Simulation summary

With r²SCAN shifted to the HSE06 gap+SOC, we obtain for SnBiCsTe3 (#11) a refractive index in the long-wavelength limit of 3.61, a high-frequency dielectric constant of 13.1, a n at 589 nm of 3.75, a static electronic birefringence of 1.060, a double refraction for 589 nm light of 0.783 and an energy at which direct absorption first reaches 1 per micrometre of 0.84 eV.

Calculations on Bi2Pb3Po2S4 (#166) with r²SCAN+rVV10 shifted to the HSE06 gap yield a refractive index in the long-wavelength limit of 4.21, a high-frequency dielectric constant of 17.7, a n at 589 nm of 5.68, a static electronic birefringence of 0.157, a double refraction for 589 nm light of 0.973 and an energy at which direct absorption first reaches 1 per micrometre of 1.17 eV.

Calculations on CsFe(SeO3)(SeO4) (R32) with r²SCAN+U shifted to the HSE06 gap yield a refractive index in the long-wavelength limit of 1.79, a high-frequency dielectric constant of 3.20, a n at 589 nm of 1.84, a static electronic birefringence of 0.115, a double refraction for 589 nm light of 0.139 and an Abbe number (νd) of 21.

Calculations on Ta2TiO6 (#12) with r²SCAN+U shifted to the HSE06 gap yield a refractive index in the long-wavelength limit of 3.00, a high-frequency dielectric constant of 8.98, a static electronic birefringence of 1.159, a double refraction for 589 nm light of 0.282, an energy at which direct absorption first reaches 1 per micrometre of 0.78 eV and a calculated absorption onset energy minus bandgap of 0.07 eV.

Calculations on LiCo(CO3)(PO4) (P21) with r²SCAN+U shifted to the HSE06 gap yield a refractive index in the long-wavelength limit of 2.02, a high-frequency dielectric constant of 4.09, a n at 589 nm of 2.22, a static electronic birefringence of 0.274, a double refraction for 589 nm light of 0.368 and an energy at which direct absorption first reaches 1 per micrometre of 2.76 eV.

Calculations on diamond-cubic germanium (#227) with r²SCAN shifted to the HSE06 gap yield a refractive index in the long-wavelength limit of 3.91, a high-frequency dielectric constant of 15.3, a n at 589 nm of 5.17, an energy at which direct absorption first reaches 1 per micrometre of 0.87 eV, a calculated absorption onset energy minus bandgap of 0.10 eV and an energy at which direct absorption first reaches 10 per micrometre of 2.01 eV. In experiments on it, the refractive index is 4 (diamond, 300 K) and the electronic permittivity is 16 (cubic).

Calculations on LiPbGdSe3 (C2/m) with r²SCAN+rVV10 shifted to the HSE06 gap yield a refractive index in the long-wavelength limit of 2.91, a high-frequency dielectric constant of 8.45, a n at 589 nm of 3.32, a static electronic birefringence of 0.194, a double refraction for 589 nm light of 0.421 and an energy at which direct absorption first reaches 1 per micrometre of 2.44 eV.

With r²SCAN+rVV10 shifted to the HSE06 gap, we obtain for TlHfS2Cl (P21/m) a refractive index in the long-wavelength limit of 2.51, a high-frequency dielectric constant of 6.32, a n at 589 nm of 2.74, a static electronic birefringence of 0.224, a double refraction for 589 nm light of 0.359 and an energy at which direct absorption first reaches 1 per micrometre of 2.59 eV.

With r²SCAN shifted to the HSE06 gap, we obtain for ZnKB3O6 (#2) a refractive index in the long-wavelength limit of 1.56, a high-frequency dielectric constant of 2.43, a n at 589 nm of 1.57, a static electronic birefringence of 0.099, a double refraction for 589 nm light of 0.102 and an Abbe number (νd) of 74.

Calculations on PdCd3Ca3O8 (#166) with r²SCAN shifted to the HSE06 gap yield a refractive index in the long-wavelength limit of 2.06, a high-frequency dielectric constant of 4.26, a n at 589 nm of 2.13, a static electronic birefringence of 0.049, a double refraction for 589 nm light of 0.056 and an Abbe number (νd) of 21.

Calculations on In2ErKBr6 (#146) with r²SCAN+rVV10 shifted to the HSE06 gap yield a refractive index in the long-wavelength limit of 1.97, a high-frequency dielectric constant of 3.86, a n at 589 nm of 2.05, a static electronic birefringence of 0.038, a double refraction for 589 nm light of 0.044 and an Abbe number (νd) of 16.

With r²SCAN shifted to the HSE06 gap, we obtain for PuInSrO6 (#163) a refractive index in the long-wavelength limit of 2.10, a high-frequency dielectric constant of 4.40, a n at 589 nm of 2.21, a static electronic birefringence of 0.130, a double refraction for 589 nm light of 0.158 and an Abbe number (νd) of 11.

With r²SCAN+rVV10 shifted to the HSE06 gap, we obtain for InPS4 (#20) a refractive index in the long-wavelength limit of 2.41, a high-frequency dielectric constant of 5.82, a n at 589 nm of 2.56, a static electronic birefringence of 0.089, a double refraction for 589 nm light of 0.090 and an Abbe number (νd) of 12. In the lab, InPS4 (I-4) shows a refractive index of 2.3784 (at 577 nm, in the basal plane).

Calculations on AmRbO3 (#221) with r²SCAN shifted to the HSE06 gap yield a refractive index in the long-wavelength limit of 2.41, a high-frequency dielectric constant of 5.82, a n at 589 nm of 2.66, an energy at which direct absorption first reaches 1 per micrometre of 2.51 eV, a calculated absorption onset energy minus bandgap of 0.11 eV and an energy at which direct absorption first reaches 10 per micrometre of 2.66 eV.

Calculations on ScSiSe3 (#148) with r²SCAN+rVV10 shifted to the HSE06 gap yield a refractive index in the long-wavelength limit of 2.68, a high-frequency dielectric constant of 7.20, a n at 589 nm of 3.07, a static electronic birefringence of 0.289, a double refraction for 589 nm light of 0.470 and an energy at which direct absorption first reaches 1 per micrometre of 2.16 eV.

Calculations on OsTl2Cl2F4 (#12) with r²SCAN shifted to the HSE06 gap yield a refractive index in the long-wavelength limit of 1.84, a high-frequency dielectric constant of 3.40, a n at 589 nm of 1.81, a static electronic birefringence of 0.072, a double refraction for 589 nm light of 0.189 and an energy at which direct absorption first reaches 1 per micrometre of 1.90 eV.

Calculations on Bi2O3 (bismuth(III) oxide) (#43) with r²SCAN shifted to the HSE06 gap yield a refractive index in the long-wavelength limit of 2.42, a high-frequency dielectric constant of 5.85, a n at 589 nm of 2.57, a static electronic birefringence of 0.153, a double refraction for 589 nm light of 0.215 and an Abbe number (νd) of 12. Experimentally, Bi2O3 (α (bismite), P21/c) has a refractive index of 2.42 (at 589 nm).

With r²SCAN shifted to the HSE06 gap, we obtain for LiBiB2O5 (C2/c) a refractive index in the long-wavelength limit of 1.84, a high-frequency dielectric constant of 3.39, a n at 589 nm of 1.88, a static electronic birefringence of 0.107, a double refraction for 589 nm light of 0.118 and an Abbe number (νd) of 34.

Calculations on ZnSb (zinc monoantimonide) (#14) with r²SCAN+rVV10 shifted to the HSE06 gap yield a refractive index in the long-wavelength limit of 4.64, a high-frequency dielectric constant of 21.6, a n at 589 nm of 4.89, a static electronic birefringence of 0.983, a double refraction for 589 nm light of 1.682 and an energy at which direct absorption first reaches 1 per micrometre of 0.55 eV. Experimentally, ZnSb (Pbca) has a refractive index of 4.3 (single crystal, along c, polarised mid-infrared interference fringes).

Calculations on HfLi2S3 (#12) with r²SCAN shifted to the HSE06 gap yield a refractive index in the long-wavelength limit of 2.50, a high-frequency dielectric constant of 6.24, a n at 589 nm of 2.67, a static electronic birefringence of 0.123, a double refraction for 589 nm light of 0.174 and an energy at which direct absorption first reaches 1 per micrometre of 3.31 eV.

Calculations on CdCsAs (#129) with r²SCAN+rVV10 shifted to the HSE06 gap yield a refractive index in the long-wavelength limit of 2.94, a high-frequency dielectric constant of 8.65, a n at 589 nm of 3.39, a static electronic birefringence of 0.262, a double refraction for 589 nm light of 0.150 and an energy at which direct absorption first reaches 1 per micrometre of 1.36 eV.

With r²SCAN shifted to the HSE06 gap, we obtain for PuCe2Sr3N6 (#12) a refractive index in the long-wavelength limit of 2.83, a high-frequency dielectric constant of 8.03, a n at 589 nm of 3.24, a static electronic birefringence of 0.384, a double refraction for 589 nm light of 0.784 and an energy at which direct absorption first reaches 1 per micrometre of 1.47 eV.

With r²SCAN+rVV10 shifted to the HSE06 gap, we obtain for Y5CsS8 (#12) a refractive index in the long-wavelength limit of 2.26, a high-frequency dielectric constant of 5.10, a n at 589 nm of 2.37, a static electronic birefringence of 0.086, a double refraction for 589 nm light of 0.106 and an Abbe number (νd) of 14.

With r²SCAN+U shifted to the HSE06 gap, we obtain for Cr2SrBa2O8 (#1) a refractive index in the long-wavelength limit of 2.01, a high-frequency dielectric constant of 4.06, a n at 589 nm of 2.18, a static electronic birefringence of 0.068, a double refraction for 589 nm light of 0.152 and an energy at which direct absorption first reaches 1 per micrometre of 2.35 eV.

With r²SCAN+rVV10 shifted to the HSE06 gap, we obtain for AlBr3·6H2O (#167) a refractive index in the long-wavelength limit of 1.61, a high-frequency dielectric constant of 2.61, a n at 589 nm of 1.63, a static electronic birefringence of 0.066, a double refraction for 589 nm light of 0.069 and an Abbe number (νd) of 47. Experiment gives it a refractive index of 1.605 (at 589 nm, in the basal plane).

Calculations on PaTlCl6 (#12) with r²SCAN+rVV10 shifted to the HSE06 gap yield a refractive index in the long-wavelength limit of 1.89, a high-frequency dielectric constant of 3.56, a n at 589 nm of 1.94, a static electronic birefringence of 0.026, a double refraction for 589 nm light of 0.029 and an Abbe number (νd) of 24.

With r²SCAN+rVV10 shifted to the HSE06 gap, we obtain for NpRb2Cs3S6 (#12) a refractive index in the long-wavelength limit of 2.16, a high-frequency dielectric constant of 4.67, a n at 589 nm of 2.58, a static electronic birefringence of 0.048, a double refraction for 589 nm light of 0.136 and an energy at which direct absorption first reaches 1 per micrometre of 2.31 eV.

With r²SCAN+rVV10 shifted to the HSE06 gap, we obtain for C8H17N5O2 (#2) a refractive index in the long-wavelength limit of 1.65, a high-frequency dielectric constant of 2.73, a n at 589 nm of 1.68, a static electronic birefringence of 0.241, a double refraction for 589 nm light of 0.268 and an Abbe number (νd) of 38.

Calculations on InTlF4 (#15) with r²SCAN shifted to the HSE06 gap yield a refractive index in the long-wavelength limit of 1.69, a high-frequency dielectric constant of 2.87, a n at 589 nm of 1.72, a static electronic birefringence of 0.020, a double refraction for 589 nm light of 0.023 and an Abbe number (νd) of 32.

Calculations on CuV2Te2O10 (P-1) with r²SCAN shifted to the HSE06 gap yield a refractive index in the long-wavelength limit of 2.33, a high-frequency dielectric constant of 5.45, a n at 589 nm of 2.45, a static electronic birefringence of 0.227, a double refraction for 589 nm light of 0.279 and an Abbe number (νd) of 15.

With r²SCAN+U+rVV10 shifted to the HSE06 gap, we obtain for Mn3KRb2Br9 (#166) a refractive index in the long-wavelength limit of 1.83, a high-frequency dielectric constant of 3.36, a n at 589 nm of 1.88, a static electronic birefringence of 0.011, a double refraction for 589 nm light of 0.011 and an Abbe number (νd) of 29.

Calculations on Zr6Ba2BBr17 (#87) with r²SCAN+rVV10 shifted to the HSE06 gap yield a refractive index in the long-wavelength limit of 2.41, a high-frequency dielectric constant of 5.80, a n at 589 nm of 2.60, a static electronic birefringence of 0.045, a double refraction for 589 nm light of 0.087 and an energy at which direct absorption first reaches 1 per micrometre of 1.62 eV.